Within r2SCAN+rVV10, P63/mmc Mo2GaC(0001) on Pm-3m SrTl(111) is found to have an ideal work of separation of 2.56 J/m2, a d_min (film–substrate) of 2.82 Å and a work function difference (Mo2GaC minus SrTl) of 1.12 eV.
Ni2Pt7 (P-31m) was studied in PBEsol, where its wavenumber of the lowest-lying optical phonon at the Brillouin zone centre (negative if imaginary) equals 67.16 cm-1.
Within r2SCAN+U, USr2Na3O6 (C2/m) is found to have an electric field gradient V_zz at Sr of 6.76 ×10²¹ V/m², a Sr-site field-gradient asymmetry parameter of 0.24, an absolute value of eQV_zz/h at the strontium nucleus of 49.9 MHz and a highest zero-field quadrupole resonance frequency of the Sr nuclei of 8.27 MHz.
MgSnN2 (magnesium tin nitride) (Pna2_1) was studied in HSE06, where its calculated min. direct gap equals 2.32 eV and its mass per unit volume equals 5.13 g cm⁻³. Measurements on MgSnN2 (alloy, Fm-3m) find a band gap of 2.3 eV.